[r²SCAN] BaB2HfO6 (space group #148): CBM effective mass = 1.18 m₀
[r²SCAN] La4Ag2N (space group #12) (remark: metallic, and in good metals electrons carry most of the heat): B/G ratio = 3.17, longitudinal sound velocity = 3.33 km s⁻¹, transverse acoustic velocity = 1.57 km s⁻¹, average speed of sound = 1.77 km s⁻¹, θ_Debye = 175 K, κ_min = 0.40 W m⁻¹ K⁻¹
[HSE06] CaGeSe2 (space group #11): calculated direct gap E_g^dir = 1.27 eV, calculated electronic band gap E_g with SOC included = 1.25 eV
[r²SCAN] SrPdPtAl5 (space group #44): bulk modulus K = 86 GPa
[r2SCAN + spin-orbit coupling] BaMgSe2 (space group #63), n-type carriers: peak τ-scaled power factor σS²/τ at room temperature = 3.0 ×10¹⁰ W/(m K² s), peak τ-scaled power factor σS²/τ at 600 K = 8.4 ×10¹⁰ W/(m K² s), peak τ-scaled power factor σS²/τ at 900 K = 15 ×10¹⁰ W/(m K² s)
[r²SCAN] Ba2Cd3O5 (space group #12) (remark: no self-trapped carrier was found): self-trapping energy E_ST for electrons = 0.00 eV
[r2SCAN+rVV10] film of Ir(111) on Sr3SiO(100) (remark: this method failed a lab check: work of separation): work of separation (WoS) = 2.28 J/m2
[r²SCAN] Ag2NiO2 (space group #12) (remark: the magnetic order is undecided): maximum local magnetic moment = 0.88 μB, spontaneous magnetization = 0.00 T, absolute DOS spin polarization at E_F = 0.00 %, min(E_non-FM) − E_FM = 0.0 meV per magnetic atom
[r²SCAN] zinc-blende AlP (space group #216): calculated energy band gap = 1.93 eV [observed: band gap 2.45 eV (zincblende, 298 K, indirect)]
[HSE06] LiBa2ReN4 (space group #11), V_{Re} center: transition level ε(+3/+2) measured from the VBM = 1.06 eV, transition level ε(+3/+2) measured down from the CBM = 1.76 eV, transition level ε(+2/+1) measured from the VBM = 1.39 eV, transition level ε(+2/+1) measured down from the CBM = 1.43 eV
[r2SCAN+rVV10] Ba2SeS (space group R-3m), (10-17) surface, ending in half a plane of S over Ba: occupied surface-state energy referenced to the valence band top = 0.39 eV, azimuthally averaged tensile surface stress = 0.1 N/m
[r²SCAN] Pd2As on BAs(110): specific interface energy γ_i = 1.06 J/m2
[PBEsol] chalcopyrite CdSnAs2 (space group #122), -0.75% biaxial strain in the (110) plane: reflectance at 589 nm = 38.59 %, n at 589 nm = 3.401, extinction coefficient k at 589 nm = 1.668, n at 193 nm = 1.063, extinction coefficient k at 193 nm = 2.315 [observed: unstrained CdSnAs2 (I-42d): refractive index 3.7 (experimental value quoted from a compilation)]
[DD-RSH-CAM] CdZnS2 (space group #26), S_{Zn} center (remark: further charges may be stable): transition level ε(+2/+1) measured from the VBM = 0.65 eV, transition level ε(+2/+1) measured down from the CBM = 2.60 eV, transition level ε(+1/0) measured from the VBM = 0.90 eV, donor ionization energy (+1/0) = 2.35 eV, transition level ε(0/-2) measured from the VBM = 2.15 eV, transition level ε(0/-2) measured down from the CBM = 1.10 eV
[r2SCAN+rVV10] C12H16Cl2N2O (space group #2): CBM effective mass = 6.70 m₀
[r2SCAN + spin-orbit coupling] Fe2IrPd (space group #123): MAE per unit volume = -4.31 MJ/m³, E_MCA = -0.73 meV per magnetic atom
[HSE06] LaRu2In2B (space group #123): atomic volume = 18.5 Å3/atom
[PBEsol] HfWN2 (space group #187): atomic volume = 12.4 Å3/atom
[PBEsol] CaS2 (space group C2/c): lowest q = 0 optical phonon frequency ν_opt (minus sign if imaginary) = 96.96 cm⁻¹
[r²SCAN] La2ScGa (space group #11): imaginary dielectric function ε_2 (interband only) at 0.5 eV = 68, imaginary dielectric function ε_2 (interband only) at 0.75 eV = 54, imaginary dielectric function ε_2 (interband only) at 1 eV = 43, imaginary dielectric function ε_2 (interband only) at 1.25 eV = 39, imaginary dielectric function ε_2 (interband only) at 1.5 eV = 31, imaginary dielectric function ε_2 (interband only) at 2 eV = 24
[r2SCAN with HSE06 band edges] beta-Ga2Se3 (space group Cc), Ga vacancy, site 4a at 0 0.09 0, in the growth that favours it most: formation energy ΔE_f with the Fermi level at the center of the bandgap = 0.92 eV
[r²SCAN] BaPt(BO3)2 (space group #148): electron effective mass in the ab plane = 1.9 m₀, effective electron mass in the c direction = 3.2 m₀
[Boltzmann equation in r2SCAN+U] AgPb2Mg2V3O12 (space group I41/acd), temperature: 300: mean fractional phonon linewidth ⟨Γ/ω⟩ at room temperature from r²SCAN+U = 5.1 %, relative coherence contribution to the lattice thermal conductivity at room temperature (r2SCAN+U) = 59 %
[r²SCAN] Hf6In2N (space group #164): ΔE_f = -0.58 eV per atom
[r²SCAN] Zr3N4 (space group Pnma): lattice thermal conductivity along the most conductive direction at room temperature (BTE, r2SCAN) = 8.06 W m⁻¹ K⁻¹
[AM05] LaCoC2 (space group #9), (010) facet, 13.5 Å film: surface electron affinity = 2.53 eV
[r²SCAN] U2PuN3 (space group #71): worst-axis resistivity scaling figure of merit ρ_0 × λ = 39.5 ×10⁻¹⁶ Ω m²
[r²SCAN] Ti2V5W5 (space group #156), W_{Ti}[0] center (14-fold site), 36-atom cell, from the pure elements: E_form = -0.26 eV
[HSE06] CuAl3P2Se2 (space group P-4m2), O on P's site (remark: further charges may be stable): transition level ε(+1/-1) measured from the VBM = 1.13 eV, transition level ε(+1/-1) measured down from the CBM = 0.77 eV
[r²SCAN] Pd2AuZn9 (space group P4/mmm): elastic tensor component C11 = 153 GPa, elastic tensor component C12 = 102 GPa, elastic tensor component C13 = 122 GPa, elastic tensor component C33 = 143 GPa, elastic tensor component C44 = 63.2 GPa, elastic tensor component C66 = 55.2 GPa
[Boltzmann equation in the hybrid HSE06] Hf2AlN MAX phase (space group #194) (remark: without scattering by electrons; metallic, and in good metals electrons carry most of the heat; the lattice part leaves out scattering by electrons, so may be too high): r²SCAN Wiedemann-Franz electronic thermal conductivity κ_el at room temperature = 40.00 W m⁻¹ K⁻¹, highest-to-lowest directional ratio of lattice thermal conductivity κ_l at room temperature obtained by solving the BTE with HSE06 = 1.98, κ_L along the lowest-κ direction at room temperature (HSE06, BTE) = 16.65 W m⁻¹ K⁻¹, average lattice thermal conductivity at room temperature (HSE06) = 27.5 W m⁻¹ K⁻¹
[r2SCAN+rVV10] amorphous Si74C13N13 at 2.398 g/cm³ (remark: a learned potential made the glass): constant-volume specific heat (harmonic approximation, 500 K) = 0.899 J g⁻¹ K⁻¹, constant-volume specific heat (harmonic approximation, 600 K) = 0.935 J g⁻¹ K⁻¹